Calculated properties

BaNi4P2 (R-3m) was studied in r2SCAN, where its bulk modulus B$_0$ equals 121 GPa.
Y6Al2CO (Fm-3m) was studied in r2SCAN, where its bulk modulus B$_0$ equals 86 GPa.
Within r2SCAN, PrRh2Ge2 (I4/mmm) is found to have a bulk modulus B$_0$ of 131 GPa.
CrFePt2 intermetallic (Pmm2) was studied in MACE-MPA-0 (machine-learned potential) (remark: not the ground state), where its bulk modulus B$_0$ equals 181 GPa.
MgGa2SiAs4 (P2221) was studied in r2SCAN+rVV10, where its bulk modulus B$_0$ equals 70 GPa.
TaSn2 (Fddd) was studied in r2SCAN, where its bulk modulus B$_0$ equals 112 GPa.
FeAlF6 (R-3) was studied in r2SCAN+U, where its bulk modulus B$_0$ equals 35 GPa.
Within r2SCAN, ScMgPd2 (Fm-3m) is found to have a bulk modulus B$_0$ of 112 GPa.
Within r2SCAN, Hf24MnGe15 (Imm2) is found to have a bulk modulus B$_0$ of 140 GPa.
the La-Cu-Ga compound La$_3$Cu$_2$Ga$_4$ (C2/m) was studied in PET-MAD-S 1.6 (machine-learned potential), where its bulk modulus B$_0$ equals 58 GPa.
Within r2SCAN, the lithium neodymium silicide Li$_2$Nd$_2$Si$_3$ (Cmcm) is found to have a bulk modulus B$_0$ of 70 GPa.
CaNi4Bi12 (Im-3) was studied in r2SCAN+rVV10, where its bulk modulus B$_0$ equals 71 GPa.
Within r2SCAN, TiAl3-type Pd$_3$Tl is found to have a bulk modulus B$_0$ of 150 GPa.
Within EAM (force field), the Ni-Cu-Al compound NiCu$_2$Al (P4/mmm) is found to have a bulk modulus B$_0$ of 76 GPa.
Within r2SCAN+rVV10, tetragonal TlInTe$_2$ is found to have a bulk modulus B$_0$ of 27 GPa. When it is measured, the bulk modulus is 19.4 GPa (tetragonal TlSe-type (B37), powder, high-pressure synchrotron XRD).
Ge$_7$MoTe$_{16}$ (I-4) was studied in r2SCAN+rVV10, where its bulk modulus B$_0$ equals 19 GPa.